DFT results

According to r2SCAN+D3(BJ)-ATM, C16H6F4N2O2 (No. 14) (at 4 GPa) has a calculated band gap of 1.03 eV.

According to hybrid DFT (HSE06), RbPdUS3 (No. 63) has a calculated band gap of 1.09 eV.

At the hybrid DFT (HSE06) level, K2LiReO4 (No. 82) shows a calculated band gap of 2.96 eV.

At the HSEsol level, double perovskite caesium sodium bismuth chloride shows a calculated band gap of 4.61 eV. Experiment gives Cs2NaBiCl6 (Fm-3m) an optical gap of 3.1 eV (powder, diffuse reflectance).

According to r2SCAN+rVV10, Hg3TiO2F6 (No. 166) has a calculated band gap of 1.23 eV.

According to hybrid DFT (HSE06), IrCu4Ag4 (No. 139) has a calculated band gap of 0.00 eV.

According to evGW0, TlIn7P8 (F-43m) has a calculated band gap of 1.12 eV.

At the hybrid DFT (HSE06) level, vanadium oxymonochloride (No. 59) shows a calculated band gap of 3.03 eV. Experiment gives VOCl (Pmmn) a band gap of 2.0 eV (orthorhombic layered oxyhalide (FeOCl type), optical absorption).

According to r2SCAN+rVV10, C8H10N4O4 (No. 2) has a calculated band gap of 2.83 eV.

According to hybrid DFT (HSE06), Na4SrGe2Se6 (C2) has a calculated band gap of 3.07 eV.

At the DFT (LDA) level, magnesium boronitride (No. 123) shows a calculated band gap of 0.27 eV.

At the hybrid DFT (HSE06) level, sodium metagallate (No. 33) shows a calculated band gap of 4.66 eV.

According to PBEsol0, ordered Cs1.5K0.5S (No. 115) has a calculated band gap of 3.38 eV.

According to hybrid DFT (HSE06), Ni5CoS8 (No. 216) has a calculated band gap of 0.00 eV.

At the hybrid DFT (HSE06) level, calcite-type GaBO3 (R-3c) (on the lattice of IrBO3) shows a calculated band gap of 5.35 eV.

According to hybrid DFT (HSE06), Sr4BiAsO (I4mm) has a calculated band gap of 1.66 eV.

At the hybrid DFT (HSE06) level, Au3In (No. 221) shows a calculated band gap of 0.00 eV.

At the optB88-vdW level, Ru3Si2B2 (No. 65) shows a calculated band gap of 0.00 eV.

According to hybrid DFT (HSE06), Cs2CaFeI6 (C2/m) has a calculated band gap of 3.28 eV.

At the hybrid DFT (HSE06) level, gillespite (BaFeSi4O10) shows a calculated band gap of 4.22 eV.

According to hybrid DFT (HSE06), BaSrCo3O5 (No. 38) (remark: doubtful: the cell isn't fully relaxed) has a calculated band gap of 0.00 eV.

At the DFT (r2SCAN) level, Cu2MgSiSeS3 (No. 8) shows a calculated band gap of 1.89 eV.

According to hybrid DFT (HSE06), post-perovskite calcium metastannate has a calculated band gap of 4.38 eV. In the lab, CaSnO3 (Pnma) shows an optical gap of 4.44 eV (at an unstated temperature).

According to HSE12, C8H18N2Te4 (C2/m) (+0.75% biaxial strain in the (100) plane) has a calculated band gap of 1.54 eV.

At the HISS level, PtAu3 (No. 187) shows a calculated band gap of 0.00 eV.

According to hybrid DFT (HSE06), KDyMo2O8 (No. 60) (remark: 4f levels left out) has a calculated band gap of 5.01 eV.

At the hybrid DFT (HSE06) level, AcInIO6 (No. 149) shows a calculated band gap of 0.49 eV.

At the hybrid DFT (HSE06) level, CaAgTeF (P4/nmm) (-0.5% uniaxial strain along [001]) shows a calculated band gap of 2.17 eV.

According to hybrid DFT (HSE06), Rh(NH3)3Cl3 (P21/m) has a calculated band gap of 4.38 eV.

At the r2SCAN+rVV10 level, PbSe4 (No. 19) shows a calculated band gap of 1.14 eV.

At the r2SCAN+rVV10 level, Pa2Se4I (No. 46) shows a calculated band gap of 0.00 eV.

According to hybrid DFT (HSE06), SrScO(AsO4) (No. 15) has a calculated band gap of 4.76 eV.